Computed values

TiW7 [P4/mmm, tetragonal] by r2SCAN, from the optical spectrum -> Drude plasma energy ħω_p 6.10 eV
CrRh6Ga [P4/mmm] by DFT-r2SCAN -> magnitude of C_Q(Ga) 2.35 MHz, position of the highest-frequency peak in the gallium NQR spectrum 1.17 MHz
O12Pb3SnTi2 [P-1, triclinic], (010) facet by band alignment in G0W0 (on r2SCAN's bands) -> surface G0W0 ionization potential 8.37 eV, G0W0 electron affinity of the most stable surface 5.96 eV
MnFe2Ge3 [Cmmm] by Meep, on r2SCAN -> extinction ratio of the wire-grid polariser at a wavelength of 365 nm 31.5 dB, TM transmittance of the wire-grid polarizer at 365 nm 65 %
Nb3O6Zr [R-3, rhombohedral] by r2SCAN with spin–orbit coupling (remark: The undoped crystal's own electrons and holes change the coefficient by 10 μV/K or more up to 10¹⁸ per cm³ at 900 K, and the second set's often at heavier doping and lower temperature too. Those values hang on the gap, and on giving electrons and holes the same relaxation time. r2SCAN usually makes a gap too narrow. HSE06 gives these bands a gap of 1.93 eV) -> undoped Seebeck coefficient α at 600 K (scattering rate ∝ DOS) 745 μV K⁻¹, undoped Seebeck coefficient α at 900 K (scattering rate ∝ DOS) 431 μV K⁻¹
Ba3O13V4 [C2/c, monoclinic] by PBE+D3 -> volume 16.9 Å3/atom; vs experimental value: volume 16.68 Å³/atom (diffraction)
Mg3NiO4 [Pm-3m, cubic], double counting: following, bands: r2scan, kelvin: 600 by r2SCAN+DMFT at 600 K with no U on the anions -> share of the density of states projected onto magnetic ions at the poorer gap edge in dynamical mean-field theory (0 if there is no gap or a wide band sets it) 0.00 %
Ag3MnS8Sc3 [R-3m, rhombohedral] by DFT-r2SCAN -> V_zz(Ag) -3.04 ×10²¹ V/m², quadrupole asymmetry parameter for silver 0.18, V_zz(Mn) -1.02 ×10²¹ V/m², quadrupole asymmetry parameter for manganese 0.00, magnitude of C_Q(Mn) 8.12 MHz, position of the highest-frequency peak in the manganese NQR spectrum 2.44 MHz
LuTaO4 [I41/a], Ti on Ta's site by DFT-HSE06 -> ε(−/+) − E_v 1.12 eV, E_c − ε(−/+) 4.89 eV, ε(2−/−) − E_v 4.68 eV, E_c − ε(2−/−) 1.33 eV
ClTl [Pm-3m, cubic] by r2SCAN+rVV10 -> shear modulus of a randomly oriented polycrystal 13.3 GPa, polycrystalline Young's modulus E 35.0 GPa, isotropic Poisson ratio ν 0.317, C11 51.1 GPa, C12 22.3 GPa, C13 22.3 GPa; vs experimental value: shear modulus 9.43 GPa (CsCl type, 298 K, Hill average from single-crystal constants, ultrasonic pulse), Young's modulus 25 GPa, Poisson's ratio 0.33 (CsCl type, 300 K, Hill average from single-crystal constants, ultrasonic pulse), C11 40.1 GPa (single crystal), C12 15.3 GPa (single crystal)
AlAs2B [P-4m2, tetragonal], +1.6% axial strain in the [001] direction by DFT-HSE06 -> calculated smallest direct gap 1.511 eV
C8H30N4O24Sc2 [P-1, triclinic] by r2SCAN+rVV10 -> effective mass of holes at an angle of 2° to [110] 6.5 m₀, effective mass of holes at an angle of 10° to [1−10] 21 m₀